| compound | symmetry | case | lab value | functional | remark | calculated Eg [eV] |
|---|---|---|---|---|---|---|
| Pt2Ga3 | P63/mmc | - | - | PBEsol | - | 0.00 |
| Zr2Ni3Al5 | Cmc21 | - | - | r2SCAN | - | 0.00 |
| PbZnSeTe | Cc | - | - | r2SCAN | doubtful: this method may have relaxed the cell to another structure than the given one | 1.44 |
| bastnäsite-(Ce) (Ce(CO3)F) | - | - | - | HSE06 | - | 4.63 |
| Li5NbO5 | C2/m | - | - | HSE06 | - | 4.63 |
| La3Ga5SnO14 | P321 | - | band gap = 4.6 eV (UV-vis absorption edge) | HSE06 | - | 5.18 |
| Rb2U2O7 | P21/c | - | - | r2SCAN | - | 2.09 |
| Ba2Mn2P2N | C2/m | - | - | HSE06 | - | 0.00 |
| Cs5RbZnCoO5 | Cm | - | - | HSE06 | - | 2.38 |
| Cs2GeCl4 | C2/m | - | - | HSE06 | - | 4.58 |
| K2YbP4O12 | I-4 | - | - | r2SCAN | - | 0.14 |
| NaLi2CrF6 | R-3 | - | - | DSH | - | 11.86 |
| Mg2PdO4 | Cmmm | - | - | GW (G0W0@r²SCAN) | - | 3.80 |
| Ca4Ir0.5Pd0.5O6 | R-3c | randomly mixed alloy | - | HSE06 | - | 1.47 |
| CsAuPaTe3 | Cmcm | - | - | r²SCAN+rVV10 | - | 0.78 |
| Ti6AlGeN2 | Fm-3m | - | - | r2SCAN | - | 0.00 |